We ran PBE+D3 on periclase (MgO) and found that its effective isotropic shear modulus μ is 129 GPa, its isotropic Young's modulus is 305 GPa, its Poisson's ratio of a randomly oriented polycrystal is 0.181, its elastic stiffness constant C11 is 302 GPa, its elastic stiffness constant C12 is 87.9 GPa and its elastic stiffness constant C13 is 87.9 GPa. Experiment gives it a shear modulus of 130 GPa (rock salt, 293 K), a Young's modulus of 320 GPa (cubic), a Poisson's ratio of 0.18 (298 K), a C11 of 293 GPa (cubic, single crystal, 298 K) and a C12 of 95.1 GPa (293 K).
We ran revPBE on A15 Cr3Si and found that its effective isotropic shear modulus μ is 151 GPa, its isotropic Young's modulus is 374 GPa, its Poisson's ratio of a randomly oriented polycrystal is 0.238, its elastic stiffness constant C11 is 465 GPa, its elastic stiffness constant C12 is 124 GPa and its elastic stiffness constant C13 is 124 GPa. In the lab, it shows a shear modulus of 137 GPa, a Young's modulus of 350 GPa, a Poisson's ratio of 0.286, a C11 of 416 GPa and a C12 of 98.7 GPa.
When half-Heusler ZrNiSn is calculated with PBE+D3, the effective isotropic shear modulus μ is 79.1 GPa, the isotropic Young's modulus is 198 GPa, the Poisson's ratio of a randomly oriented polycrystal is 0.250, the elastic stiffness constant C11 is 254 GPa, the elastic stiffness constant C12 is 70.5 GPa and the elastic stiffness constant C13 is 70.5 GPa. Experiment gives it a shear modulus of 85 GPa (half-Heusler, isotropic polycrystal, printed as c44, RUS), a Young's modulus of 241.1 GPa (half-Heusler, polycrystal, nanoindentation) and a Poisson's ratio of 0.262 (half-Heusler, polycrystal, RUS).
We ran revPBE+D3 on Eu [Im-3m] and found that its effective isotropic shear modulus μ is 8.83 GPa, its isotropic Young's modulus is 22.0 GPa, its Poisson's ratio of a randomly oriented polycrystal is 0.248, its elastic stiffness constant C11 is 17.7 GPa, its elastic stiffness constant C12 is 13.0 GPa and its elastic stiffness constant C13 is 13.0 GPa. In the lab, Eu (bcc, Im-3m) shows a shear modulus of 7.9 GPa (300 K), a Young's modulus of 18.2 GPa (298 K) and a Poisson's ratio of 0.167.
We ran B3LYP on hexagonal close-packed Os and found that its effective isotropic shear modulus μ is 260 GPa, its isotropic Young's modulus is 642 GPa, its Poisson's ratio of a randomly oriented polycrystal is 0.233, its elastic stiffness constant C11 is 722 GPa, its elastic stiffness constant C12 is 219 GPa and its elastic stiffness constant C13 is 228 GPa. Experiment gives Os (P63/mmc) a shear modulus of 275.2 GPa (single crystal, Hill average of measured single-crystal constants), a Young's modulus of 675.2 GPa (single crystal, Hill average of measured single-crystal constants), a Poisson's ratio of 0.25 (hexagonal, 293 K), a C11 of 749.5 GPa (single crystal, 300 K), a C12 of 229.9 GPa (single crystal, 300 K) and a C13 of 217.8 GPa (single crystal, 300 K).
We ran PBE+D3 on Be4B [P4/nmm] and found that its effective isotropic shear modulus μ is 166 GPa, its isotropic Young's modulus is 363 GPa, its Poisson's ratio of a randomly oriented polycrystal is 0.0936, its elastic stiffness constant C11 is 408 GPa, its elastic stiffness constant C12 is -20.2 GPa and its elastic stiffness constant C13 is 56.7 GPa. Experimentally, it has a shear modulus of 135 GPa (ceramic, contains BeO and BeB2 impurities and some porosity) and a Poisson's ratio of 0.094 (ceramic, 1.5% voids).
When Zr2SnC MAX phase [P63/mmc] is calculated with optB86b-vdW, the effective isotropic shear modulus μ is 84.8 GPa, the isotropic Young's modulus is 211 GPa, the Poisson's ratio of a randomly oriented polycrystal is 0.243, the elastic stiffness constant C11 is 235 GPa, the elastic stiffness constant C12 is 68.3 GPa and the elastic stiffness constant C13 is 95.0 GPa. Experiment gives it a Young's modulus of 178 GPa (211 MAX phase).
We ran r2SCAN+D3 on hcp Er and found that its effective isotropic shear modulus μ is 32.7 GPa, its isotropic Young's modulus is 79.1 GPa, its Poisson's ratio of a randomly oriented polycrystal is 0.210, its elastic stiffness constant C11 is 92.4 GPa, its elastic stiffness constant C12 is 31.6 GPa and its elastic stiffness constant C13 is 17.5 GPa. Experiment gives it a shear modulus of 28.3 GPa (hexagonal), a Young's modulus of 69.9 GPa (hcp, 298 K), a Poisson's ratio of 0.238 (hcp), a C11 of 83.67 GPa (hcp, 300 K), a C12 of 30.5 GPa (hcp, single crystal, 298 K, adiabatic) and a C13 of 22.22 GPa (hcp, 300 K).